First-principles data

* CaPtSi [#14]: r2SCAN meta-GGA root-mean-square Fermi velocity 5.04 10⁵ m/s
* zinc-blende GaAs [#216], 2 GPa: DFT (PBE) volume 23.2 Å³ per atom [expt.: GaAs (F-43m) at ambient pressure: volume = 22.59 Å³/atom (diffraction)]
* zinc-blende BeSe [F-43m]: DFT (PBEsol) hole mass (harmonic mean over directions) 0.351 m_e, shear modulus (Hill average) 54.16 GPa, Young's modulus (Hill average) 132.8 GPa, elastic constant C11 132.5 GPa, elastic constant C12 54.80 GPa
* L12 Fe3Ga, double counting: fixed, kelvin: 600: PBEsol+DMFT at 600 K with a fixed double counting magnetic ions' share of the states at the poorer edge of the gap by DMFT, taken as 0 if there is no gap or a wide band sets it 0.0 %
* Sc3Co2Cd [#123]: r2SCAN meta-GGA volume 17.7 Å³ per atom
* face-centered cubic Zr: DFT (PBEsol) density 6.809 g/cm³, mean distance to the nearest neighbour 3.157 Å, lattice constant a 4.465 Å, shortest distance from Zr to another atom 3.157 Å [expt.: Zr (P63/mmc): density = 6570 kg/m³ (300 K)]
* rhombohedral KNbO3 [#160], -1.5% biaxial strain parallel to (0001): PET-MAD-S 1.6+D3(BJ) (machine-learned potential) mean lattice thermal conductivity at 300 K 9.392 W/(m K), lattice thermal conductivity across the c axis at 300 K 9.467 W/(m K), lattice thermal conductivity along the c axis at 300 K 9.242 W/(m K), mean lattice thermal conductivity at 300 K with a single isotope of each element 9.455 W/(m K) [expt.: unstrained KNbO3 (orthorhombic, Amm2): thermal conductivity = 4 W/(m K)]
* Ba2ClF3 [#224]: DFT-LDA bulk modulus 54 GPa
* HgIBr [#29]: r2SCAN+D4 lattice energy 77.6 kJ/mol
* AgCu2VTe4 [#111]: HSE06 hybrid DFT calculated least direct gap 1.28 eV
* LiNO3 [R-3c], +2.4% biaxial strain in the (0001) plane: DFT (PBEsol) calculated smallest direct gap 3.413 eV
* ordered Sn0.5Ge0.5Se2 [#10], two-dimensional (2D) nanosheet, N = 2 layers: PBE+D3(BJ) cleavage energy 0.38 J/m²
* KLiGaH5 [R3]: DFT (PBE) volume 16.0 Å³ per atom
* HfNbSi2 [#166]: r2SCAN meta-GGA resistivity times mean free path, ρλ (mean over directions) 13.66 10⁻¹⁶ Ω m², resistivity times mean free path, ρλ (in the basal plane) 12.60 10⁻¹⁶ Ω m², resistivity times mean free path, ρλ (along c) 16.44 10⁻¹⁶ Ω m², Poisson's ratio (Hill average) 0.306, longitudinal speed of sound in a polycrystal 5.378 km/s, transverse speed of sound in a polycrystal 2.844 km/s
* Na4Zn3Ni9O16 [#2]: r2SCAN meta-GGA (remark: the magnetic order is undecided) largest atomic moment 1.61 μB, lead of parallel spins over the best other order -55 meV per magnetic atom
* LaAuSi [I-4m2]: r2SCAN meta-GGA volume 23.5 Å³ per atom
* Fe2IrH [#164]: r2SCAN meta-GGA energy above competing phases 100 meV/atom, states at Fermi level 0.33 per eV per atom
* ordered In2S1.5Te1.5 [#8], two-dimensional (2D) nanosheet, 1 ML: PET-OMat-S+D3(BJ) (machine-learned potential) cleavage energy 0.36 J/m²
* Cd2ZnSe3 [I-4m2]: DFT (PBEsol) (remark: without LO-TO splitting) highest zone-center phonon frequency 205 cm⁻¹
* Si2P2O [#36]: DFT (PBEsol) hole mass (harmonic mean over directions) 0.693 m_e, shear modulus (Hill average) 36.72 GPa, Young's modulus (Hill average) 81.87 GPa, Poisson's ratio (Hill average) 0.115, longitudinal speed of sound in a polycrystal 5.840 km/s
* Ga3P2Sb [I-4m2]: HSE06 hybrid DFT calculated band gap 1.28 eV [expt.: Ga3P2Sb (alloy, F-43m): band gap = 1.7 eV (film, spectroscopic ellipsometry)]
* Ac2Zr3O9 [P2/c]: r2SCAN meta-GGA electronic permittivity 4.34, lowest optical vibration at Γ 23 cm⁻¹, highest vibration at Γ, with the longitudinal shift 814 cm⁻¹, mean frequency of the polar vibrations 31 cm⁻¹
* ordered Cs0.5Rb0.5F [#123]: DFT (PBEsol) volume 24.5 Å³ per atom
* CsTl4I5 [#87]: r2SCAN+rVV10 net magnetic moment 0.00 μB per atom